DFT results

half-Heusler HfCoSb by r2SCAN0 => calculated minimum direct energy gap 3.35 eV
TlPb6MnFeSi6O21 (space group R-3) by DFT-HSE06 => calculated minimum direct energy gap 2.98 eV
CuMo2O7 (space group P2/c) by r2SCAN+U => calculated minimum direct energy gap 2.26 eV
rhombohedral MgTe (space group R-3m) by DFT-HSE06 => calculated minimum direct energy gap 2.96 eV, calculated Eg^SOC 2.67 eV, calculated smallest same-k valence-to-conduction gap with SOC 2.80 eV [measured: MgTe (F-43m): band gap = 3.5 eV (quoted in the Experimental column of Table 1); MgTe (phase not stated): band gap = 3.49 eV]
monoclinic LaY3Cr4O12 (space group Pm) by DFT-HSE06 => calculated minimum direct energy gap 4.44 eV
scheelite-type BaMoO4 (space group I41/a), on the r2SCAN structure by G0W0@r2SCAN, plus r2SCAN's shift by spin-orbit coupling => calculated minimum direct energy gap 6.60 eV [measured: optical gap = 4.3 eV (scheelite, powder, solid-state synthesis at 900 C, crystallite size 154 nm, UV-Vis absorption)]
rhombohedral Cs2K2CdSb2 (space group R-3m) by DFT-HSE06 => calculated minimum direct energy gap 1.43 eV, calculated Eg^SOC 1.25 eV, calculated smallest same-k valence-to-conduction gap with SOC 1.25 eV
Fr2Rb3AtO6 (space group C2/m) by DFT-HSE06 => calculated minimum direct energy gap 2.46 eV, calculated Eg^SOC 2.48 eV, calculated smallest same-k valence-to-conduction gap with SOC 2.48 eV
CaZn2TcN4 (space group Pmn21) by DFT-HSE06 => calculated minimum direct energy gap 1.51 eV
SrUZrS6 (space group P-31c) by r2SCAN+rVV10 => calculated minimum direct energy gap 1.30 eV, calculated Eg^SOC 1.05 eV
monoclinic TiSnF6 (space group C2/c) by DFT-r2SCAN => calculated minimum direct energy gap 3.04 eV, calculated Eg^SOC 2.99 eV
monoclinic Tl2SnCl2F4 (space group C2/m) by DFT-HSE06 => calculated minimum direct energy gap 4.78 eV, calculated Eg^SOC 4.30 eV, calculated smallest same-k valence-to-conduction gap with SOC 4.72 eV
Ba2MgO2Cl2 (space group I4/mmm) by DFT-r2SCAN => calculated minimum direct energy gap 4.01 eV
hexagonal InS (space group P-6m2) by r2SCAN+rVV10 => calculated minimum direct energy gap 1.21 eV [measured: InS (β, orthorhombic): smallest direct gap = 2.58 eV]
monoclinic K4Fe4(PO4)5 (space group Cc) by DFT-HSE06 => calculated minimum direct energy gap 1.20 eV
triclinic BaCrP2O7 (space group P-1) by r2SCAN+U => calculated minimum direct energy gap 2.72 eV